DFT results

We ran DFT-r2SCAN on ScOsO4 (space group P21/c) and found that its energy above hull is 0.0 meV/atom, its cohesive energy is 6.18 eV/atom, its density is 7.25 g/cm³ and its formation energy with spin-orbit coupling is -2.263 eV/atom.
When Mn2Co3Pt4Ni3 (space group P2/m) (+1.5% isotropic strain within the (001) plane) is calculated with DFT-r2SCAN, the net magnetic moment is 1.4 μB per atom.
We ran DFT-r2SCAN on Hf2Se3 (space group P21/m) and found that its elastic constant (C46) is 13.7 GPa.
We ran DFT-r2SCAN on Ni5As4 (space group C2/m) and found that its permittivity at 633 nm (ε1) is -7.2 and its permittivity at 633 nm (ε2) is 17.
We ran revPBE on zirconium silicate (space group I41/amd) and found that its isotropic shear modulus is 93.3 GPa, its isotropic Young's modulus is 241 GPa, its isotropic Poisson's ratio is 0.291, its elastic constant C11 is 345 GPa, its elastic constant C12 is 52.7 GPa and its elastic constant C13 is 138 GPa. In the lab, it shows a shear modulus of 108.92 GPa (zircon, single crystal, 298 K, Hill average from single-crystal elastic constants, ultrasonic pulse), a Young's modulus of 195 GPa (zircon, 298 K), a Poisson's ratio of 0.25 (zircon, 298 K), a C11 of 423.7 GPa (zircon, single crystal), a C12 of 75.3 GPa (zircon, 293 K, resonant ultrasound spectroscopy) and a C13 of 154.2 GPa (zircon, single crystal, set ii of three).
We ran DFT-r2SCAN on the (111) facet of L21 Ni2ZrAl (Ni termination above Al) and found that its work function is 4.2 eV.
When Ba5CaMg3 (space group P63/mcm) is calculated with DFT-r2SCAN, the nearest neighbours (Ba–Mg) is 3.62 Å, the nearest neighbours (Ba–Ba) is 4.01 Å and the nearest neighbours (Ca–Ca) is 4.01 Å.
When the (100) facet of ordered Mg0.5Cd0.5Te (space group Pmn21) (MgCdTe2 termination above MgCdTe2, from the bulk band edges) is calculated with DFT-HSE06, the surface ionization energy is 6.0 eV.